Ga₄Mn₈Ta₃Ti [#221] (using the Ta₃TiMn₈Al₄ cell parameters) was studied in DFT (PBEsol), where its mean density of states in a window of roughly ±0.4 eV centred on EF equals 0.744 states/eV per atom, its spin polarization around the Fermi energy equals -76.62 % and its highest spin magnetic moment among all atomic sites equals 1.264 μ_B.
a HfIr₂Sc₂(112̄0) slab [#164] (8.9 Å thin film) was studied in vdW-DF3-opt2, where its mean density of states in a window of roughly ±0.2 eV centred on EF equals 0.851 states/eV per atom.
Within r2SCAN meta-GGA, AlIr₇ [#225] is found to have a density of states at the Fermi level with spin-orbit coupling of 0.70 per eV per atom and a binding energy per atom relative to free atoms (SOC included) of 6.29 eV atom⁻¹.
Within r2SCAN+rVV10, SrNbNO2 [I4cm] (+0.5% uniaxial strain along [110]) is found to have a calculated Eg^dir of 1.746 eV. In experiments on unstrained SrNbNO2 (alloy, I4/mcm), the band gap is 1.9 eV (optical absorption edge).
Within r2SCAN+rVV10, Ag2S [P4/nmm] is found to have an Ag 4d PDOS per atom integrated over occupied states of 9.8, an occupied Ag 4d band centre relative to the VBM of -4.12 eV, a S 3p PDOS per atom integrated over occupied states of 4.9 and an occupied S 3p band centre relative to the VBM of -3.47 eV.
CrO₆TaTi [#102] was studied in r2SCAN+U, where its K/G equals 2.06, its longitudinal sound velocity equals 7.74 km/s, its speed of sound (transverse waves) equals 4.20 km/s, its mean acoustic wave velocity equals 4.69 km/s, its Debye temp. equals 633 K and its κ_min equals 1.8 W m⁻¹ K⁻¹.
Within HSE06 hybrid DFT, trigonal K₁.₅Na₀.₅SeO₄ is found to have a calculated band gap Eg of 5.96 eV.
Within r2SCAN+rVV10, MgSb₂Zr [#164] (remark: metallic, and in good metals electrons carry most of the heat) is found to have a K/G of 1.79, a longitudinal sound velocity of 4.48 km/s, a speed of sound (transverse waves) of 2.53 km/s, a mean acoustic wave velocity of 2.81 km/s, a Debye temp. of 285 K and a κ_min of 0.62 W m⁻¹ K⁻¹.